DFT results

We ran r2SCAN meta-GGA on tetragonal ZrCu2Si2 in I4/mmm and found that its ΔE_hull is 0.0 meV atom⁻¹, its energy of cohesion is 5.06 eV per atom, its DOS at the Fermi level is 0.20 per eV per atom, its band-structure Sommerfeld coefficient γ_band is 2.35 mJ/(mol K²) and its D_calc is 6.40 g/cm³. We ran r2SCAN meta-GGA on tetragonal Ta4Nb3Cr in P4/mmm and found that its ΔE_hull is 60 meV atom⁻¹, its energy of cohesion is 6.77 eV per atom, its DOS at the Fermi level is 1.18 per eV per atom, its band-structure Sommerfeld coefficient γ_band is 22.24 mJ/(mol K²), its D_calc is 12.68 g/cm³ and its DFT+SOC formation energy is 0.051 eV per atom. When tetragonal Zr2Fe2Ga in P4/mbm is calculated with r2SCAN meta-GGA, the ΔE_hull is 227 meV atom⁻¹, the energy of cohesion is 4.89 eV per atom, the DOS at the Fermi level is 0.83 per eV per atom, the band-structure Sommerfeld coefficient γ_band is 9.80 mJ/(mol K²) and the D_calc is 7.16 g/cm³. When NiPt in P2 is calculated with r2SCAN meta-GGA, the ΔE_hull is 68 meV atom⁻¹, the energy of cohesion is 5.23 eV per atom, the DOS at the Fermi level is 0.85 per eV per atom, the band-structure Sommerfeld coefficient γ_band is 4.02 mJ/(mol K²), the D_calc is 15.86 g/cm³ and the DFT+SOC formation energy is -0.059 eV per atom. Experiment gives NiPt (P4/mmm) a formation enthalpy of -19 kJ/mol, or -0.096 eV/atom (298 K, calorimetry). Experiment gives Pt0.5Ni0.5 (alloy, disordered fcc, Fm-3m) a Sommerfeld coefficient of 12.81 mJ/(mol K²) (polycrystal, disordered, low-temperature specific heat). When tetragonal Mg14GaSn in P4/mmm is calculated with r2SCAN meta-GGA, the ΔE_hull is 44 meV atom⁻¹, the energy of cohesion is 1.91 eV per atom, the DOS at the Fermi level is 0.34 per eV per atom, the band-structure Sommerfeld coefficient γ_band is 12.8 mJ/(mol K²), the D_calc is 2.50 g/cm³ and the DFT+SOC formation energy is -0.035 eV per atom. When hexagonal Ti2Pd2InAl in P-6m2 is calculated with r2SCAN meta-GGA, the ΔE_hull is 31 meV atom⁻¹, the energy of cohesion is 4.50 eV per atom, the DOS at the Fermi level is 0.65 per eV per atom, the band-structure Sommerfeld coefficient γ_band is 9.18 mJ/(mol K²) and the D_calc is 7.59 g/cm³. We ran r2SCAN meta-GGA on orthorhombic Sc2HfRh3Si3 in Amm2 and found that its ΔE_hull is 29 meV atom⁻¹, its energy of cohesion is 6.10 eV per atom, its DOS at the Fermi level is 0.47 per eV per atom, its band-structure Sommerfeld coefficient γ_band is 9.99 mJ/(mol K²), its D_calc is 7.79 g/cm³ and its DFT+SOC formation energy is -1.126 eV per atom. We ran r2SCAN meta-GGA on orthorhombic Nb3MnIr4 in Pmma and found that its ΔE_hull is 30 meV atom⁻¹, its energy of cohesion is 6.92 eV per atom, its DOS at the Fermi level is 0.63 per eV per atom, its band-structure Sommerfeld coefficient γ_band is 11.92 mJ/(mol K²), its D_calc is 14.84 g/cm³ and its DFT+SOC formation energy is -0.536 eV per atom.